Computed values

r²SCAN predicts that Mg3RhSn3 (space group P63/mmc) has an energy of formation of -0.24 eV/atom.
rVV10 predicts that a nanosheet of monoclinic ZrTi2SnSe8 (space group C2/m) (2-layer) has a cleavage energy of 0.42 J/m2.
r²SCAN gives rhombohedral SrSnF6 (space group R-3) a mean on site force constant (Sr) of 132 N/m, a mean on site force constant (Sn) of 591 N/m and a mean on site force constant (F) of 126 N/m.
r²SCAN gives SrCr10O15 (space group Cmce) a Curie Weiss temperature of -221 K.
HSE predicts that ZnZrF6 (space group Fm-3m) has a theoretical band gap of 8.69 eV.
r²SCAN predicts that tetragonal Zr5RuSb2 (space group I4/mcm) has an energy of formation of -0.66 eV/atom.
r²SCAN gives CaCO3 (space group P-1) a mean Bader charge (Ca) of 1.67 e, a mean Bader charge (C) of 2.37 e and a mean Bader charge (O) of -1.35 e.
r2SCAN+rVV10, against HSE06's band edges gives P substituting for S in cubic ZnS a defect's acceptor level, above the valence-band top of 1.12 eV, a defect's deepest level, from the nearer band edge of 1.12 eV and a peak energy of the acceptor's emission of 1.96 eV.
r2SCAN with HSE06 band edges predicts that Zr substituting for Bi in tetragonal AgBi4F13 (space group I-4) has a transition level above valence band (+1/0) of 4.12 eV and a transition level below conduction band (+1/0) of 1.54 eV.
HSE gives triclinic RbSb2S4 (space group P-1) a theoretical band gap of 1.88 eV.
HSE predicts that Sm4Ge3S12 (space group R3c) (remark: 4f levels left out) has a theoretical least direct gap of 3.00 eV.
r²SCAN predicts that cubic MnFe3S4 (space group P-43m) has a shear modulus of 22.0 GPa, a Young's modulus of 54.9 GPa, a Poisson ratio of 0.25, a density of 3.66 g/cm³, a hydrostatic bulk modulus of 36.6 GPa and a universal anisotropy index of 0.19.
MACE-MPA-0 (machine-learned potential) gives tetragonal MgLaNiSi2 (space group I-4m2) an energy of formation of -0.58 eV/atom.
r2SCAN+D3(BJ) gives trigonal ZrSn2S6 (space group P-3m1) (at the lattice parameters of ZrSn2Se6) a theoretical band gap of 1.48 eV.
r²SCAN predicts that spinel MgRh2O4 (space group Fd-3m) has a highest NQR line (O) of 0.381 MHz.
r²SCAN gives cubic GeV4S8 (space group F-43m) an energy of formation of -1.04 eV/atom.
r2SCAN+rVV10 predicts that triclinic C22H19CuN3O5S (space group P1) has a hole mass (at 3° from [011]) of 22 m_e.
r²SCAN predicts that Zn substituting for Ga complexed with Zn substituting for Ga in GaP has a lowest energy found relative to the nearest pair (charge -2, 5.45 Å apart) of -0.12 eV.
HSE gives monoclinic V3O4F2 (space group Pc) a sizes of the largest moments within atomic spheres (V) of 1.50 μB.
r2SCAN+rVV10 gives monoclinic DyAg(C2O4)(SO4)·H2O (space group C2/m) (remark: 4f levels left out) a gap slope with pressure of -50.7 meV/GPa, a theoretical gap slope with log volume of 3.25 eV, a theoretical least direct gap slope with log volume of 3.50 eV and a hydrostatic bulk modulus of 64.1 GPa.
r²SCAN predicts that YRu2GaC (space group Cmcm) has a site moments (Ru) of 0.10 μB.
r²SCAN gives orthorhombic ScVO4 (space group Cmcm) a volume of 13.0 Å³/atom. Experimentally, ScVO4 (I41/amd) has a volume of 11.79 Å³/atom (296 K, diffraction).
GGA-PBEsol gives orthorhombic ordered Mg0.75Cd0.25F2 (space group Cmmm) a static permittivity of 6.2.
HISS predicts that hexagonal La3Pt2NiIn3 (space group P-62m) has a theoretical band gap of 0.00 eV.